First-principles data

Compound, Space group, System, Theory, Remark, Result, measured
rhombohedral AlPtSr2, R3m, "neutral Al vacancy defect, 28-atom cell", r2SCAN meta-GGA, -, mean outward relaxation of the nearest neighbours around the defect 0.245 Å; max. displacement of host atoms 0.246 Å, -
Ta4Co3, P6/mmm, -, r2SCAN meta-GGA, -, "unsigned on-site spin magnetic moment (Co, w/ SOC) 1.20 Bohr magnetons", -
monoclinic MnCaP4O12, C2/c, -, r2SCAN+U, -, 3d-projected electron count per Mn site in the occupied bands 5.1; DOS-weighted average of E − E_VBM over occupied Mn 3d states -1.64 eV; 3p-projected electron count per P site in the occupied bands 1.1; DOS-weighted average of E − E_VBM over occupied P 3p states -6.66 eV; 2p-projected electron count per O site in the occupied bands 5.0; DOS-weighted average of E − E_VBM over occupied O 2p states -4.03 eV, -
KSrMnI5, C2/c, -, r2SCAN+U+rVV10, -, ⟨V_Bader⟩(K) 24.9 Å³; ⟨V_Bader⟩(Sr) 20.6 Å³; ⟨V_Bader⟩(Mn) 16.6 Å³; ⟨V_Bader⟩(I) 58.0 Å³, -
Ag5(PO4)F2, Amm2, -, r2SCAN + SOC, "The undoped crystal's own electrons and holes change the coefficient by 10 μV/K or more up to 10¹⁸ per cm³ at 300 K, up to 10¹⁹ at 600 K and up to 10²⁰ at 900 K, and the second set's often at heavier doping and lower temperature too. Those values, of which some even have their sign reversed, hang on the gap, and on giving electrons and holes the same relaxation time. r2SCAN usually makes a gap too narrow. HSE06 gives these bands a gap of 1.47 eV", "thermopower S (undoped, a direction, 300 K) -186 uV/K; thermopower S (undoped, a direction, 600 K) -82 uV/K; thermopower S (undoped, a direction, 900 K) -63 uV/K; b-axis Seebeck coefficient αb (undoped, T = 300 K) -611 uV/K; b-axis Seebeck coefficient αb (undoped, T = 600 K) -332 uV/K; b-axis Seebeck coefficient αb (undoped, T = 900 K) -248 uV/K", -
rhombohedral Ir2V3Ta3, R32, -, r2SCAN meta-GGA, -, "CIELAB lightness L* 85; a* -2; CIELAB b* (+ yellow, − blue) 4; C*ab 5", -
Sr6Te3SeS2, C2/m, holes, HSE06 + SOC, -, Seebeck coefficient at 900 K and a carrier concentration of 1e+18 cm⁻³ 584 uV/K; Seebeck coefficient at 900 K and a carrier concentration of 1e+19 cm⁻³ 388 uV/K; Seebeck coefficient at 900 K and a carrier concentration of 1e+20 cm⁻³ 208 uV/K; Seebeck coefficient at 900 K and a carrier concentration of 1e+21 cm⁻³ 90 uV/K, -
CdCoIO6, P312, -, r2SCAN meta-GGA, -, volume 11.7 Å³/atom, -
rhombohedral Au3Sc4Ge, R-3m, "(10-10) surface, 6.8 Å film", HSE06 hybrid DFT, -, N(E) within ~0.2 eV of EF 0.486 states/eV per atom, -
monoclinic TiMgSiO5, Cc, -, r2SCAN meta-GGA, -, bulk modulus under hydrostatic loading 110 GPa, -
orthorhombic CrY3S6, Pnnm, at 300 K, r2SCAN meta-GGA, -, lattice thermal conductivity 3.0 W m⁻¹ K⁻¹; lattice contribution to thermal conductivity in the isotopically pure limit 3.0 W m⁻¹ K⁻¹; κ_lat (grain size 100 nm) 2.3 W m⁻¹ K⁻¹; lattice component of thermal diffusivity 1.6 mm²/s; isochoric heat capacity per unit volume 1.88 MJ/(m³ K); heat-capacity-weighted relative anharmonic linewidth (% of phonon frequency) 1.3, -
CsRe3S4Br2, P21/c, -, r2SCAN+rVV10, -, principal component of the electric field gradient at the cesium site -5.33 ×10²¹ V/m²; asymmetry parameter η of the Cs EFG tensor 0.76; magnitude of the Cs quadrupole coupling constant 0.442 MHz; highest zero-field quadrupole resonance frequency of the Cs nuclei 0.089 MHz, -
orthorhombic Cu3La, Pnma, -, r2SCAN meta-GGA, -, "CIELAB lightness L* 81; a* 1; CIELAB b* (+ yellow, − blue) 9", -
MgTi2O2(PO4)2, P21/c, -, r2SCAN meta-GGA, -, static dielectric constant 10.9, -
C16H14N2O3S, P-1, -, r2SCAN + SOC, -, spin splitting of the valence band 0.00 meV; valence-band linear Rashba/Dresselhaus spin-splitting coefficient 0.00 eV Å; conduction-band spin splitting 0.00 meV; spin-splitting strength α in the conduction band 0.00 eV Å, -
monoclinic CdPt2Rh, C2/m, -, DFT (PBEsol), -, N(E) within ~0.4 eV of EF 0.820 states/eV per atom; max. Γ phonon freq. (computed cell) 220.5 cm⁻¹, -
tetragonal AuRh2Ta2, P4/mbm, -, r2SCAN meta-GGA, -, average QTAIM charge of Ta 1.44 e; average QTAIM charge of Rh -1.11 e; average QTAIM charge of Au -0.66 e, -
cubic La2Pb2O7, Fd-3m, -, r2SCAN+rVV10, -, volume 15.1 Å³/atom, -
Ca3Ir(CN)3, P63/m, -, HSE06 + SOC, -, undoped electrical conductivity over relaxation time at 900 K 0.0022 ×10¹⁸ per Ω m s, -
tetragonal Cu2SrF8, I422, -, r2SCAN shifted to the HSE06 gap, -, n(0) 1.59; electronic contribution to the dielectric constant 2.52; RI at 589 nm 1.62; long-wavelength birefringence 0.127; refractive-index anisotropy at 589 nm 0.141; νd 24, -
rhombohedral TiLa2MgO6, R-3, -, MACE-MPA-0 (machine-learned potential), without LO-TO splitting, highest optical phonon frequency at Γ 696 cm⁻¹, "TiLa2MgO6 (P21/c): highest zone-centre phonon 722.2 cm⁻¹ (powder, Raman)"
rhombohedral YLaGeS, R3m, -, r2SCAN+rVV10, -, reflectance (λ = 450 nm) 31 %; reflectance (λ = 550 nm) 32 %; reflectance (λ = 633 nm) 34 %; reflectance (λ = 650 nm) 34 %, -
La3Rh3Ga2, Cmcm, -, r2SCAN meta-GGA, -, optical absorption per unit volume of a small spherical particle in water between 400 and 700 nm 15 μm²/μm³; optical absorption per unit volume of a small spherical particle in water between 700 and 1350 nm 5.3 μm²/μm³, -
orthorhombic Tl3I2Br, Immm, -, r2SCAN+rVV10, -, bulk modulus B0 19 GPa, -
tetragonal AuMo4Nb5, P4/mmm, -, r2SCAN meta-GGA, -, interband imaginary permittivity ε″ at 0.5 eV 109; interband imaginary permittivity ε″ at 0.75 eV 73; interband imaginary permittivity ε″ at 1 eV 50; interband imaginary permittivity ε″ at 1.25 eV 49; interband imaginary permittivity ε″ at 1.5 eV 40; interband imaginary permittivity ε″ at 2 eV 26, -
Ruddlesden-Popper Al2La2SrO7, I4/mmm, "substitutional Mg on the La site, in the growth that favours it most", r2SCAN with HSE06 band edges, further charges may be stable, defect formation energy E^f for a mid-gap Fermi level 1.34 eV, -
Ti2Pt2NiCuAl2, P-4m2, -, DFT (PBEsol), -, lattice parameter a 4.291 Å; c-axis lattice parameter 6.054 Å; ρ 9.863 g/cc; nearest-neighbor distance averaged over all atoms 2.617 Å; minimum distance from Ti to its nearest neighbors 2.608 Å; longest Ti bond length in the first coordination shell 2.644 Å, -
hexagonal Au5Sr, P6/mmm, "(10-10) surface, outermost layer half a plane of Au, subsurface 2 Au", r2SCAN meta-GGA, -, work function 4.85 eV, -
"CdSe/ZnCdTe (Zn content 75%) heterostructure, strained to GaSb (001)", -, -, HSE06 + SOC, -, conduction band offset ΔEc (positive if lower in CdSe) 1.159 eV; valence band offset ΔEv (positive if lower in Zn0.75Cd0.25Te) -0.822 eV; computed band gap of CdSe 1.388 eV; computed band gap of Zn0.75Cd0.25Te 1.725 eV, -
orthorhombic Bi2Sn2Mg, Cmc21, on the lattice of MgSn2Sb2, r2SCAN meta-GGA, -, lowest optical-branch frequency at the BZ center (negative for an imaginary mode) 17.01 cm⁻¹, -
TaAs2, C2/m, +1% biaxial strain in the (001) plane, DFT (PBEsol), -, volume 17.9 Å³/atom, -
tetragonal ordered Hf0.5Zr2.5Ru2, P4/mmm, -, r2SCAN meta-GGA, -, plasma energy 3.60 eV; root mean square (RMS) electron velocity on the Fermi surface 4.67 ×10⁵ m/s; product of resistivity and mean free path 19.5 ×10⁻¹⁶ Ω m²; minimum plasma energy ħω_p 2.90 eV; max. plasma freq. 3.90 eV; resistivity–mean free path product along the best axis 16.5 ×10⁻¹⁶ Ω m², -